Simulation summary

At the rVV10 level, a sheet of TiSnPt2Se8 (space group Cm) (1 layer) shows an energy of cleavage of 0.40 J/m2. According to r2SCAN, Na$_{3}$Ba$_{2}$CaP$_{2}$As (space group Amm2) has a lowest q = 0 optical phonon frequency ν$_{opt}$ (minus sign if imaginary) of 68.69 cm^-1, an average ε$_{∞}$ of 7.457 and a n$_{∞}$ (orientational average) of 2.731. At the PBEsol level, ZrTaFe$_{7}$ (space group Cm) shows a cell volume per atom of 12.6 Å3/atom. According to HSE06+SOC, electrons in Ba3SrTa2O9 (space group P-3m1) has a maximum S²σ/τ at 300 K of 20 ×10¹⁰ W/(m K² s), a maximum S²σ/τ at 600 K of 50 ×10¹⁰ W/(m K² s) and a maximum S²σ/τ at 900 K of 72 ×10¹⁰ W/(m K² s). At the r²SCAN+rVV10 level, BiAuS$_{2}$ (space group Cm) shows a 6s orbital population per Bi atom (occupied states) of 1.9, a DOS-weighted average of E − E$_{VBM}$ over occupied Bi 6s states of -10.29 eV, a 6p orbital population per Bi atom (occupied states) of 2.3, a 5d orbital population per Au atom (occupied states) of 9.5, a DOS-weighted average of E − E$_{VBM}$ over occupied Au 5d states of -3.24 eV and a 3p orbital population per S atom (occupied states) of 4.6. At the r²SCAN+rVV10 with HSE06 band edges level, N on O's site in HTeO3 (space group Pna21) (site 4a at 0.23 0.0 0.68, in equilibrium with the phases into which the crystal would decompose) shows a defect formation energy at the valence band maximum (q = +1) of 3.48 eV, a defect formation energy at the valence band maximum (q = 0) of 4.23 eV and a defect formation energy at the valence band maximum (q = -1) of 5.30 eV. At the r2SCAN level, La$_{3}$SbO$_{3}$ (space group C2/m) (temperature: 600 K) shows a median phonon MFP for thermal transport of 12 nm, a median group velocity v$_{g}$ of the heat carriers of 2.2 km/s and a thermal-conductivity-weighted median phonon lifetime of 5.2 ps. Experimentally, MoSe1.5Te0.5 (alloy, P63/mmc) has an optical gap of 1.42 eV (1 layer, photoluminescence peak). According to r²SCAN+D3(BJ), an isolated sheet of ordered MoSe$_{1.5}$Te$_{0.5}$ (space group Pm) (1 layer thick) (remark: doubtful: the gap is so narrow that the bands may be crossed or inverted) has a theoretical E$_{g}$ (direct) of 0.320 eV. At the r2SCAN level, Zr4O5N2 (space group I4cm) (at 300 K) shows a 3rd-order/2nd-order force ratio in percent for thermal displacements with classical statistics of 11, a 100 × τ$_{4ph}$⁻¹/τ$_{total}$⁻¹ for heat-carrying modes of 4 and an off-diagonal contribution to lattice thermal conductivity in percent of 16. At the r2SCAN level, Ga7AlAs2Sb6 (space group Pm) (remark: doubtful: the gap is so narrow that the bands may be crossed or inverted) shows a theoretical bandgap energy of 0.06 eV. At the PET-OMAD-S (machine-learned potential) level, BaPdGa$_{6}$ (space group P4/mmm) shows a polycrystalline shear modulus in the Voigt-Reuss-Hill approximation of 29.80 GPa, an E$_{Hill}$ of 77.37 GPa, a C11 of 109.5 GPa, a C12 of 36.57 GPa, a C13 of 43.16 GPa and a C33 of 110.3 GPa. At the r2SCAN level, C$_{6}$H$_{12}$Se$_{2}$ (space group P$\bar{1}$) shows a theoretical bandgap energy of 1.97 eV. At the r²SCAN+rVV10 level, Cs2NpCl4F2 (space group C2/m) shows a magnetization M of 0.33 μB/atom. According to r²SCAN+rVV10, ordered Sr$_{0.5}$Ca$_{0.5}$Te (space group R$\bar{3}$m) has a principal EFG component V$_{zz}$ at the Sr site of -0.39 ×10²¹ V/m², an EFG asymmetry parameter η at the Sr site of 0.00, a magnitude of e²qQ/h at the Sr site of 2.90 MHz, a frequency of the uppermost Sr NQR line of 0.483 MHz, a principal EFG component V$_{zz}$ at the Ca site of 0.155 ×10²¹ V/m² and an EFG asymmetry parameter η at the Ca site of 0.00. According to r²SCAN+rVV10, P3$_{1}$21 AlPO$_{4}$(0001) deposited on P3$_{1}$21 GaPO$_{4}$(0001) has a d$_{min}$ (film–substrate) of 1.74 Å and an interfacial dipole of 0.254 eV. According to r2SCAN, TlCu$_{4}$F$_{7}$ (space group Immm) has a DOS at the Fermi level (SOC included) of 0.39 per eV per atom. At the r2SCAN level, Ta3P6TeO24 (space group R3) shows an n-type DOS effective mass of 5.4 mₑ, a N$_{c}$ at 300 K of 3.2e+20 cm^-3, a spacing of the two lowest conduction bands in the spin channel of the CBM of 0.03 eV, a separation between the spin-up and spin-down conduction band minima of 0.10 eV, a hole mass of 11 mₑ and a hole DOS mass m$_{dh}$ of 8.2 mₑ. According to r2SCAN, the (0 0 1) face of Ni$_{2}$CuAl$_{3}$ (space group P4/mmm) (terminated by half a plane of Cu, with Al beneath) has a Cu surface-atom displacement along the outward normal, referenced to the slab center of -0.11 Å. According to r²SCAN+rVV10, CsPaPt2Sb2 (space group P-3m1) has a wavelength of the reflectance dip of 450 nm and a dip reflectance of 35 %. According to r²SCAN+rVV10, Rb2BaSnTe4 (space group P21212) has a cell volume per atom of 40.2 Å3/atom. At the r2SCAN level, CaMg$_{3}$Si$_{4}$O$_{12}$ (space group C2) (remark: signs depend on the cell's orientation) shows an electronic part of the linear electro-optic coefficient r$_{22}$ of 0.07 pm/V, an electronic part of the linear electro-optic coefficient r$_{12}$ of 0.12 pm/V, an electronic part of the linear electro-optic coefficient r$_{61}$ of 0.12 pm/V, an electronic part of the linear electro-optic coefficient r$_{32}$ of -0.10 pm/V, an electronic part of the linear electro-optic coefficient r$_{43}$ of -0.10 pm/V and an electronic part of the linear electro-optic coefficient r$_{63}$ of -0.10 pm/V. At the HSE06 level, RbTbS$_{2}$ (space group R$\bar{3}$m) (remark: 4f levels left out) shows a theoretical bandgap energy of 3.17 eV. According to rev-vdW-DF2, ordered SnSe$_{1.25}$S$_{0.75}$ (space group Cm) has a heat of formation of -0.41 eV/atom. At the r²SCAN+rVV10 level, YMn3Ga4O12 (space group Im-3) (remark: not the ground state) shows a heat of formation of -2.36 eV/atom. According to r²SCAN+rVV10, CsCaTmCl$_{6}$ (space group P312) has a mean Bader atomic volume of cesium of 39.6 Å³, a mean Bader atomic volume of calcium of 13.1 Å³, a mean Bader atomic volume of thulium of 13.8 Å³ and a mean Bader atomic volume of chlorine of 35.6 Å³. Experimentally, Li2CdGeO4 (Pmn21) has a volume of 11.65 Å³/atom (diffraction). According to r²SCAN+rVV10, wurtz-stannite Li$_{2}$CdGeO$_{4}$ has a cell volume per atom of 11.5 Å3/atom. According to r2SCAN, MnRu$_{2}$Se$_{5}$ (space group P2$_{1}$) has a largest atom-resolved magnetic moment of 4.29 μ_B, a volume magnetization μ$_{0M}$ of 0.00 T and a lowest energy among non-FM spin configurations, referenced to FM of -183 meV per magnetic atom. At the r²SCAN+rVV10 shifted to the HSE06 gap level, Ba$_{2}$BiScS$_{5}$ (space group Cmc2$_{1}$) shows a zero-frequency electronic refractive index of 2.64, an optical permittivity ε$_{opt}$ of 6.95, a refractive index at a wavelength of 589 nm of 2.95, a Δn(λ → ∞) of 0.092, a double refraction for 589 nm light of 0.102 and a direct absorption onset at α = 1 μm⁻¹ of 2.01 eV. According to r2SCAN, ScBe$_{5}$ (space group P6/mmm) has a dω_max/dP of 8.5 cm-1/GPa, a mode Grüneisen parameter of the highest-frequency phonon of 1.35, a γ$_{min}$ for phonon modes with ω ≥ 50 cm-1 of 0.76 and a bulk modulus of elasticity of 111 GPa. At the r2SCAN level, CsScTa$_{2}$S$_{6}$ (space group P6$_{3}$/mcm) shows a magnetization M of 0.00 μB/atom. At the PBEsol level, Pb$_{2}$Cd$_{3}$SnSe$_{6}$ (space group P3m1) shows a polycrystalline shear modulus in the Voigt-Reuss-Hill approximation of 28.19 GPa, an E$_{Hill}$ of 73.51 GPa, a C11 of 97.26 GPa, a C12 of 42.09 GPa, a C13 of 48.22 GPa and a C33 of 90.50 GPa. At the r²SCAN+rVV10 level, TaWTi$_{2}$S$_{8}$ (space group P3m1) shows a N(E) within ~0.4 eV of E$_{F}$ of 0.365 states/eV per atom.